According to r2SCAN meta-GGA, orthorhombic CaRu$_{2}$C$_{2}$ (No. 70) has an interband imaginary permittivity ε″ at 3 eV of 16 and an interband imaginary permittivity ε″ at 5 eV of 8.6. At the WC level, WGaP (C2) (+4.5% biaxial strain in the (001) plane) shows a density of electronic states g(E) within roughly 0.2 eV on either side of the Fermi level of 0.332 states/eV per atom. According to PET-OMat-S (machine-learned potential), the (110) surface of CsBeCl3 (C2/m) (14.0 Å film) has a specific surface energy of 0.09 J/m2. At the r2SCAN meta-GGA level, orthorhombic BaAgZnO$_{3}$ (No. 38) shows a calculated density of 6.69 g/cm³, an energy above the convex hull of competing phases of 53 meV per atom, a cohesive energy (E$_{coh}$) of 4.06 eV atom⁻¹ and a DOS(E$_{F}$) of 0.16 per eV per atom. According to r2SCAN+U, monoclinic vanadium(III) phosphate (No. 9) has a net magnetic moment μ of 0.33 μB/atom. According to N12, the (0001) surface of Ca3WN3 (P63/m) (10.0 Å film) (remark: doubtful: it includes the strain energy of another functional's geometry) has a specific surface energy of 0.60 J/m2. According to r2SCAN meta-GGA, hexagonal Sr$_{2}$Mg$_{6}$Ga$_{3}$ (No. 189) has an interband imaginary permittivity ε″ at 0.5 eV of 95, an interband imaginary permittivity ε″ at 0.75 eV of 49, an interband imaginary permittivity ε″ at 1 eV of 30, an interband imaginary permittivity ε″ at 1.25 eV of 25, an interband imaginary permittivity ε″ at 1.5 eV of 21 and an interband imaginary permittivity ε″ at 2 eV of 14. According to PBE0, marcasite iron ditelluride has an atomic volume of 21.2 Å³/atom. When it is measured, the volume is 21.44 Å³/atom (diffraction). According to r2SCAN meta-GGA, tetragonal UCoGa$_{5}$ (No. 123) (biaxially strained by +1.5% in the (001) plane, cell otherwise fixed) has a density of electronic states g(E) within roughly 0.2 eV on either side of the Fermi level of 0.491 states/eV per atom, an energy relative to the unstrained structure of 6.236 meV per atom and an average of the two in-plane principal stresses (tension taken as positive) of 3.801 GPa. At the r2SCAN+rVV10 level, cubic Fr$_{2}$KLuI$_{6}$ (No. 225) shows a density-of-states mass of conduction electrons of 4.9 m_e, an effective density of states in the conduction band at 300 K of 2.7e+20 cm^-3, an E$_{CB2}$ − E$_{CB1}$ of 0.00 eV, a hole effective mass of 1.6 m_e, a hole DOS mass m$_{dh}$ of 6.1 m_e and a valence-band effective DOS at 300 K of 3.8e+20 cm^-3. At the GW (G0W0@HSE06) level, tetragonal Na$_{2}$CuPS$_{4}$ (No. 121) shows a theoretical energy gap of 3.17 eV. According to r2SCAN meta-GGA, monoclinic Na$_{2}$Cu$_{2}$SnS$_{4}$ (No. 12) has an electric field gradient (EFG) V$_{zz}$ at sodium nuclei of 0.66 ×10²¹ V/m², an asymmetry parameter of the electric field gradient at Na of 0.57, an absolute value of eQV_zz/h at the sodium nucleus of 1.66 MHz, a highest Na NQR frequency of 0.872 MHz, an electric field gradient (EFG) V$_{zz}$ at copper nuclei of 2.12 ×10²¹ V/m² and an asymmetry parameter of the electric field gradient at Cu of 0.29. According to r2SCAN meta-GGA, orthorhombic Li$_{2}$GaGeO$_{3}$N (No. 31) has an average electron effective mass of 0.36 m_e. According to r2SCAN meta-GGA, hexagonal ScNi$_{2}$Sb (No. 194) has an ε′(633 nm) of 0.66 and an imaginary dielectric function ε$_{2}$(633 nm) of 12. According to r2SCAN+rVV10, HgTe (Pnma) has a hole DOS mass m$_{dh}$ of 0.42 m_e, a valence-band effective DOS at 300 K of 6.8e+18 cm^-3 and an energy separation between the two highest valence bands of 0.26 eV. At the r2SCAN meta-GGA level, rhombohedral Mg$_{2}$RhZn$_{3}$ (No. 166) shows a Rh 4d projected DOS at the Fermi level (states/eV per Rh atom) of 0.58 and a Zn 3d projected DOS at the Fermi level (states/eV per Zn atom) of 0.011. According to r2SCAN meta-GGA, trigonal RuNiCuAl$_{3}$ (No. 156) has a lattice constant a of 4.135 angstrom and a lattice constant c of 5.130 angstrom. At the HSE06 hybrid DFT level, the Te$_{As}$–Si$_{Ga}$ center in CuAu-I ordered In$_{0.5}$Ga$_{0.5}$As (No. 115) (alloy with ordered site occupancy) (remark: shallow levels aren't counted) shows a lowest-energy charge state throughout the bandgap of 2 e. At the r2SCAN+rVV10 level, Cs2K2OCl2 (I4/mmm) shows a Cl 3p electron count per atom (filled states) of 5.8 and a centre of gravity of the occupied Cl 3p states with respect to the top of the valence band of -3.99 eV. At the r2SCAN+rVV10 level, monoclinic K$_{2}$CeErSe$_{4}$ (No. 10) shows a splitting between the top valence band and the next same-spin band of 1.49 eV and an E$_{VBM}$ − E$_{VBM}$(opposite spin) of 1.50 eV. According to AM05, CsSCN (Pnma) has an atomic volume of 28.4 Å³/atom. Experimentally, CsSCN (Pnma) has a volume of 26.31 Å³/atom (diffraction). At the DFT (PBEsol) level, monoclinic Nb$_{2}$NiPt$_{3}$ (No. 5) shows a polycrystalline P-wave velocity of 5.120 km s⁻¹, a speed of sound (shear waves, polycrystal) of 2.647 km s⁻¹ and a Debye temperature Θ$_{D}$ from the average sound velocity of 358.5 K. At the r2SCAN meta-GGA level, monoclinic LiCaMgSiN$_{3}$ (No. 12) (T = 300 K) shows an ω at 50% κ$_{ph}$ accumulation (100 nm grains) of 129 cm^-1 and an ω at 90% κ$_{ph}$ accumulation (100 nm grains) of 376 cm^-1. According to r2SCAN meta-GGA, hexagonal LaRh$_{6}$As$_{4}$ (No. 187) has an electric field gradient (EFG) V$_{zz}$ at lanthanum nuclei of -4.06 ×10²¹ V/m², an asymmetry parameter of the electric field gradient at La of 0.00, an absolute value of eQV_zz/h at the lanthanum nucleus of 20.2 MHz and a highest La NQR frequency of 4.34 MHz.